First-principles data

## PtNi in Pmmn, #59, -2% uniaxial strain along [001]
DFT-PBEsol results
net spin moment: 0.54 μ_B/atom
expt.: unstrained Ni0.5Pt0.5 (alloy, Fm-3m): saturation moment per atom = 0.22 μB (average moment per atom)

## Ag2CdSiSSe3 in Cm, #8
DFT-r2SCAN results
me*: 0.14 mₑ

## PbPdCl4 in I-4m2, #119
r2SCAN+rVV10 results
main component Vzz of the EFG tensor at Pb: -3.24 ×10²¹ V/m²
EFG asymmetry (Pb): 0.00
main component Vzz of the EFG tensor at Cl: -15.6 ×10²¹ V/m²
EFG asymmetry (Cl): 1
magnitude of CQ(Cl): 30.8 MHz
highest nuclear quadrupole resonance frequency of chlorine: 17.7 MHz

## Sr2Ag2NiO2Se2 in I4/mmm, #139, (100) surface, 4.0 Å film
PBEsol+DMFT results
maximum dynamically screened moment of a d shell in the paramagnetic state: 0.976 μ_B
max. d-shell μ_inst: 1.065 μ_B

## Cs2GeCl5F in I4mm, #107
r2SCAN+rVV10 results
energy offset between the first and second valence bands: 0.17 eV

## BaRuZn2Ge in P4/mmm, #123
DFT-r2SCAN results
bulk modulus B0: 79 GPa

## AgSe4 in P21/c, #14
r2SCAN+rVV10 results
reflectance at 450 nm: 42 %
reflectance at 550 nm: 54 %
reflectance at 633 nm: 58 %
reflectance at 650 nm: 58 %

## YCo2SiAs in I4mm, #107
rev-vdW-DF2 results
formation energy per atom: -0.81 eV/atom

## SrScS2F in P4/mmm
DFT-r2SCAN results
energy offset between the first and second valence bands: 1.60 eV

## BeCuAgGeSe4 in I-4, #82
DFT-r2SCAN results
ρ_calc: 5.442 g cm⁻³
average nearest-neighbour interatomic distance: 2.354 Å
a-axis lattice constant: 5.429 Å
lattice parameter c: 11.78 Å
mean bond length at the Cu site for 4-fold coordination: 2.409 Å
mean bond length at the Ag site for 4-fold coordination: 2.586 Å

## SrMgSn in P63/mmc, #194
DFT-r2SCAN results
density of states at the Fermi level with spin-orbit coupling: 0.10 per eV per atom

## CuAsP in P21/c
GW (G0W0@r2SCAN) results
quasiparticle residue at the top of the valence band: 0.75
Z factor at the conduction band edge: 0.76

## LaY2MgAu4 in R-3m
DFT-r2SCAN results
elastic constant C11: 115 GPa
elastic constant C12: 62.9 GPa
elastic constant C13: 49.7 GPa
elastic constant C33: 87.7 GPa
elastic constant C44: 16.2 GPa
elastic constant C14: 7.8 GPa

## Ti4ZnAl11 in P4mm, #99, Cd_{Al} (site 4 of 7), 9.09% Cd
TASK results
DOS near EF (about ±0.4 eV): 0.351 states/eV per atom

## MgAl2(AsO4)2(OH)2·8H2O in P-1
DFT-r2SCAN results
elastic constant C44: 20.9 GPa
elastic constant C55: 30.6 GPa
elastic constant C66: 36.0 GPa
elastic constant C14: 1.6 GPa
elastic constant C15: -0.8 GPa
elastic constant C16: 3.7 GPa

## stannite Cu2ZnSiS4 in I-42m, #121, V_{Cu}, in the growth that favours it most
r2SCAN with HSE06 band edges results
E_form (EF at midgap): -0.20 eV